First-principles data

## Sc2PbC [P63/mmc, #194]
r²SCAN+rVV10 results
volume: 18.6 A^3/atom

## HfNbC2 [P4/mmm, #123], +3% (001) biaxial strain
PET-OMat-S (machine-learned potential) results
frequency of the lowest Γ-point optical mode (negative values denote imaginary frequencies): 172.0 cm⁻¹

## NbRuSi2 [I-4m2, #119]
GGA-PBEsol results
E_f: -0.35 eV atom⁻¹

## YHSe [P-6m2, #187]
r²SCAN results
calculated direct gap E_g^dir: 2.35 eV

## InGa2PSb2 [I-4m2]
LDA results
E_f: -0.13 eV atom⁻¹

## Na/Pb co-doped SnS (Na: 10^19.43 cm⁻³, Pb: 10^19.4 cm⁻³, growth temperature: 300 °C, anion share: 1)
VASP (PBEsol with hybrid band edges) results
base-10 logarithm of the hole concentration per cm³: 19.43
log10 of the compensating charge density in e/cm³: 12.08
common logarithm of the solubility per cubic centimeter: 19.71
supersaturation expressed as a chemical potential difference: -0.0727 eV

## SrInSn [P63/mmc]
r²SCAN results
mass density: 5.63 g/cm^3
energy relative to the most stable decomposition products: -27 meV/atom
cohesive energy (E_coh): 3.12 eV atom⁻¹
total DOS at the Fermi energy: 0.12 per eV per atom

## MnSe (manganese(II) selenide) [R32, #155]
GGA-PBE results
E_f: -0.36 eV atom⁻¹
measured: MnSe (Fm-3m): formation enthalpy = -156 kJ/mol (at 298 K, by Knudsen effusion)